First-principles data

- CaFeO3 (Pnma), double counting: following, kelvin: 600: PBEsol+DMFT at 600 K magnetic-ion share of the DOS at whichever edge of that gap has the smaller share 13 %
- CoPtAl2(110) (P4/mmm), 4.2 Å thick layer: DFT (PBE) net magnetic moment μ 0.14 μB/atom
- RhBe3 (P63/mmc): DFT (PBEsol) ΔHf -0.45 eV/atom
- rock-salt TiC (Fm-3m), +1.6% biaxial strain in the (001) plane, other dimensions held: DFT (r2SCAN) DOS near EF (about ±0.2 eV) 0.131 states/eV per atom, orientationally averaged unscreened plasma frequency 3.745 eV, intraband plasma frequency ωp (E ∥ ab) 3.749 eV, unscreened plasma frequency along c 3.737 eV, orientationally averaged ρλ figure of merit 24.00 10⁻¹⁶ Ω m², in-plane ρ0 × λ (⊥ c) 24.17 10⁻¹⁶ Ω m²
- rock-salt LaTe (Fm-3m): DFT (r2SCAN) ΔHf -1.84 eV/atom; vs measured: formation enthalpy -279.2 kJ/mol (298 K, Knudsen effusion mass spectrometry)
- Sr3ZnS4 (R3m): r²SCAN+rVV10 volume per atom 25.8 Å³/atom
- FeAsO4 (I-4): r²SCAN+U theoretical smallest direct band-gap energy Eg,dir 3.49 eV
- TlInSe2 (R-3m): DFT (r2SCAN) optical dielectric constant 10.80, lowest optical phonon frequency 40 1/cm, highest zone-centre vibrational frequency including the LO shift 200 1/cm, refractive index for light polarised along the slowest principal axis 3.59, average transverse effective charge of indium 4.28 e
- beryllium-doped GaAs with a dopant concentration of 10^18.2 cm⁻³, annealed at 400 °C after growth at 550 °C, an anion share of 0.7 and a hydrogen partial pressure of 10^−1 bar: VASP (PBEsol) log10 hole carrier concentration (cm-3) 18.20, acceptor ionization energy EA 0.0202 eV, common logarithm of the compensating charge per cubic centimetre 12.56, chemical-potential supersaturation -0.843 eV
- Hf2TiC2N (P-3m1): DFT (r2SCAN) incompressibility 256 GPa
- Hf3HF11 (Ibam): DFT (r2SCAN) ρ_calc 6.78 g/cc, decomposition energy ΔEd (compound minus competing phases) 117 meV per atom, atomization energy per atom 5.72 eV/atom
- MgPdSi (P-62m): DFT (r2SCAN) modulus of rigidity (G) 41 GPa, elastic modulus (E) 110 GPa
- TiNb (Pm-3m): DFT (r2SCAN) ρ_calc 6.60 g/cc, atomization energy per atom 5.47 eV/atom, total density of states (TDOS) at EF 1.33 per eV per atom
- Si2O3(SO4) (C2): DFT (PBE) ρ_calc 2.17 g/cc, decomposition energy ΔEd (compound minus competing phases) -8 meV per atom, atomization energy per atom 5.50 eV/atom
- rock-salt HfC (Fm-3m): DFT (PBEsol) DOS near EF (about ±0.2 eV) 0.145 states/eV per atom, orientationally averaged unscreened plasma frequency 3.544 eV, orientationally averaged ρλ figure of merit 27.17 10⁻¹⁶ Ω m²
- bcc Nb, [110] axis strained uniaxially by -2%: EAM (force field) volume per atom 18.0 Å³/atom; vs measured: unstrained Nb (Im-3m): volume 18.56 Å³/atom (diffraction)
- BiInTe3 (R3m): r²SCAN+rVV10 (remark: without LO-TO splitting) highest-frequency Γ mode without LO–TO splitting 153 1/cm
- RbZn4AsP2 (R-3m): DFT (r2SCAN) largest principal effective mass of holes 5.85 m_0, energy separation between the highest and second-highest valence bands at the VBM k-point 0.00 eV, minimum energy separation to the next conduction band for states near the CBM 0.46 eV, closest approach in energy of the top valence band to the next lower band around the VBM 0.00 eV, electron Fermi surface complexity factor 8.2
- BaSb2O6 (P-31m): PBE0@PBE theoretical Eg 5.47 eV
- Ca2Pb (Pnma): r²SCAN, Reuss's bound at 300 K BR (300 K, r2SCAN) 28.6 GPa
- BiI3 (Cmcm): r²SCAN+D4, averaged at 300 K average hole effective mass 1.42 m_0
- Hf2CO (P-3m1): DFT (r2SCAN) lowest optical phonon frequency at Γ (imaginary shown as negative) 129.8 1/cm
- L12 PtAu3: DFT (PBE) (remark: doubtful: it includes the strain energy of another functional's geometry) mixing energy relative to Pt and Au in the Fm-3m structure 39.98 meV per atom
- cubic AlSb, [001] axis strained uniaxially by -1.5%: DFT (PBEsol) volume per atom 29.0 Å³/atom; vs measured: unstrained AlSb (F-43m): volume 28.86 Å³/atom (diffraction)
- VCo2Ga5 (P42/m), transition: Néel: PBE linear response Curie-Weiss temperature from linear response 191 K, magnon bandwidth from linear-response theory 112 meV, spin-wave velocity (linear response) 20.4 km s⁻¹
- YScP (Pnma), wavelength: 633, thickness: 10: DFT (PBEsol) CIELAB b* -5, chroma in the L*a*b* color space 5, total solar absorptance of a smooth, flat surface 53 %, visible light transmission (VLT) at 10 nm film thickness 38 %, hyperbolic bandwidth 0.00 eV, reflectance difference between polarizations at 633 nm 2 points
- ZrCoNi4 (F-43m): DFT (r2SCAN) highest magnetic moment on any atom 1.85 μB, saturation magnetic polarisation Js 0.41 T, magnitude of the spin polarization at the Fermi level 55 %, energy by which FM order is favored over the best competing order 49 meV per magnetic atom
- Li3NbO4 (P-1): r²SCAN+rVV10 ρ_calc 3.47 g/cc, atomization energy per atom 5.51 eV/atom
- TiO2-II (Pbcn): DFT (PBEsol) volume per atom 10.2 Å³/atom; vs measured: TiO2 (P42/mnm): volume 10.40 Å³/atom (diffraction)
- PrPd2As2 (I4/mmm): DFT (r2SCAN) volume per atom 19.2 Å³/atom
- ZrMnFeIr5 (I4mm): DFT (r2SCAN) volume per atom 14.5 Å³/atom
- spinel CdAl2O4 (Fd-3m): DFT (PBEsol) Voigt-Reuss-Hill Poisson ratio ν_VRH 0.336, aggregate compressional wave velocity VP 7.333 km s⁻¹, polycrystalline shear wave velocity 3.642 km s⁻¹, elastic Debye temperature θD 554.6 K